formula, symmetry, theory, result, experiment
hauerite (MnS2), Pa-3, r²SCANh, isotropic shear modulus 38.8 GPa; isotropic Young's modulus 98.0 GPa; isotropic Poisson's ratio 0.261; elastic constant C11 123 GPa; elastic constant C12 41.0 GPa; elastic constant C13 41.0 GPa, -
sodium trifluoromanganate, No. 62, PBE+U, isotropic shear modulus 25.9 GPa; isotropic Young's modulus 67.6 GPa; isotropic Poisson's ratio 0.304; elastic constant C11 106 GPa; elastic constant C12 37.3 GPa; elastic constant C13 45.2 GPa, -
hexagonal close-packed zinc metal, -, vdW-DF3-opt2, isotropic shear modulus 37.6 GPa; isotropic Young's modulus 94.7 GPa; isotropic Poisson's ratio 0.259; elastic constant C11 193 GPa; elastic constant C12 54.7 GPa, "shear modulus = 40 GPa (hcp), Young's modulus = 108 GPa (polycrystal, 296 K, pure, soft, cast), Poisson's ratio = 0.25 (rolled), C11 = 163.68 GPa (hcp, single crystal, 295 K, adiabatic), C12 = 34.2 GPa (hcp)"
ZrSiO4, I41/amd, r²SCAN+D4, isotropic shear modulus 108 GPa; isotropic Young's modulus 279 GPa; isotropic Poisson's ratio 0.297; elastic constant C11 426 GPa; elastic constant C12 67.3 GPa; elastic constant C13 155 GPa, "shear modulus = 109 GPa (zircon, single crystal, 298 K, isotropic average, nonmetamict), Young's modulus = 195 GPa (zircon, 298 K), Poisson's ratio = 0.25 (zircon, 298 K), C11 = 424.4 GPa (zircon), C12 = 68.1 GPa (single crystal, 295 K, adiabatic), C13 = 154.2 GPa (zircon, single crystal, set ii of three)"
V, Im-3m, DFT-PBE, isotropic shear modulus 35.5 GPa; isotropic Young's modulus 99.9 GPa; isotropic Poisson's ratio 0.409; elastic constant C11 269 GPa; elastic constant C12 141 GPa; elastic constant C13 141 GPa, "shear modulus = 46.4 GPa, Young's modulus = 131 GPa (bcc, 298 K), Poisson's ratio = 0.36 (bcc), C11 = 227.95 GPa (cubic, single crystal, 300 K), C12 = 119 GPa (single crystal, 300 K)"
CdI2-type cobaltous bromide, -, r²SCANh, isotropic shear modulus 9.78 GPa; isotropic Young's modulus 24.6 GPa; isotropic Poisson's ratio 0.259; elastic constant C11 68.3 GPa; elastic constant C12 23.2 GPa; elastic constant C13 3.8 GPa, -
NaLiHSiB3O8, P21/c, DFT-r2SCAN, isotropic shear modulus 38.2 GPa; isotropic Young's modulus 94.3 GPa; isotropic Poisson's ratio 0.235; elastic constant C11 126 GPa; elastic constant C12 28.5 GPa; elastic constant C13 13.9 GPa, -